Simulation summary

Task: estimate the DFT-r2SCAN result for rhombohedral CrGeSTe (R$\bar{3}$m) (remark: doubtful: it relaxed to a cell whose proportions differ from the given one's by over 8%; without LO-TO splitting).
Answer: highest zone-center phonon 262 cm⁻¹

Task: estimate the r2SCAN0 result for trigonal PbV$_2$O$_6$ (P$\bar{3}$1m).
Answer: theoretical band gap 2.0 eV
In experiments on PbV2O6 (Pnma), the band gap is 2.6 eV.

Task: estimate the DFT-r2SCAN result for CaAu2F8 (I422) (at 300 K).
Answer: median free path (heat carriers) 19 nm, median speed (heat carriers) 1.7 km/s and median lifetime (heat carriers) 11 ps

Q: What does r2SCAN+U give for CdV2(P2O7)2 (P-1) (at 600 K)?
A: The lattice thermal conductivity is 1.6 W/(m K), the isotopically pure lattice thermal conductivity is 1.6 W/(m K), the lattice thermal conductivity in 100 nm grains is 1.5 W/(m K), the lattice thermal diffusivity is 0.53 mm²/s, the isochoric heat capacity is 2.98 MJ/(m³ K) and the heat capacity weighted anharmonic linewidth percent of frequency is 6.2.

Task: estimate the DFT-r2SCAN result for tetragonal LaVO$_4$.
Answer: rms displacement at 298 K (La, c) 0.062 Å, rms displacement at 298 K (La, perpendicular to c) 0.086 Å, rms displacement at 298 K (V, c) 0.058 Å, rms displacement at 298 K (V, perpendicular to c) 0.086 Å, rms displacement at 298 K (O, c) 0.089 Å and rms displacement at 298 K (O, perpendicular to c) 0.116 Å

Q: What does r2SCAN with HSE06 band edges give for a Cu$_{\mathrm{i}}$ center in monoclinic LaCuS$_2$ (P2$_1$/c) (optimal growth conditions for forming the defect)?
A: The formation energy with Fermi level at valence band top (charge +1) is -0.37 eV and the formation energy with Fermi level at valence band top (charge -1) is 3.72 eV.

Q: What does DFT-r2SCAN give for orthorhombic Sc$_2$Pd$_3$Cu$_3$ (Pmmm)?
A: The nearest neighbours (Pd–Cu) is 2.70 Å, the nearest neighbours (Cu–Cu) is 2.71 Å and the nearest neighbours (Sc–Pd) is 2.72 Å.

Task: estimate the DFT-r2SCAN result for La2Ir4GeAs3 (P-4m2) (remark: metallic, and in good metals electrons carry most of the heat).
Answer: bulk over shear modulus 2.61, longitudinal sound speed 4.55 km/s, transverse sound speed 2.29 km/s, mean sound speed 2.57 km/s, Debye temperature 288 K and minimum lattice thermal conductivity 0.72 W/(m K)